orthorhombic Al3P2N [Imm2]
functional: TPSS
E_f: -0.77 eV/atom

tetragonal LuNiBe2Si [I4mm]
functional: r2SCAN
E_f: -0.41 eV/atom

rhombohedral zinc hexafluorostannate [R-3]
functional: PBE0
E_f: -2.58 eV/atom

triclinic Na4Al3Si3O12(O2) [P1]
functional: r2SCAN
E_f: -2.68 eV/atom

rhombohedral HfSnN2 [R3m]
functional: PBE
E_f: -0.62 eV/atom

orthorhombic Lu2CuMnO5 [Pmn21]
functional: r2SCAN
E_f: -2.81 eV/atom

hexagonal NaBaAs [P-62m]
functional: r²SCAN+rVV10
E_f: -1.08 eV/atom

orthorhombic ordered Sr0.5Ca0.5Pt [Amm2]
functional: PBEsol
E_f: -0.73 eV/atom

vacancy-ordered double perovskite Rb2PtCl6 [Fm-3m]
functional: WC
E_f: -1.45 eV/atom
experiment: formation enthalpy = -1245.6 kJ/mol, or -1.4344 eV/atom (298 K)

tetragonal SrCa2NSb [P4/mmm]
functional: PBEsol
E_f: -1.10 eV/atom

orthorhombic Zn4TlAs3 [Amm2]
functional: r2SCAN
E_f: -0.18 eV/atom

willemite-II silicon nitride
functional: PBE+D3(BJ)
E_f: -1.14 eV/atom
experiment: Si3N4 (P63): formation enthalpy = -828 kJ/mol (powder, 298.15 K, fluorine combustion calorimetry)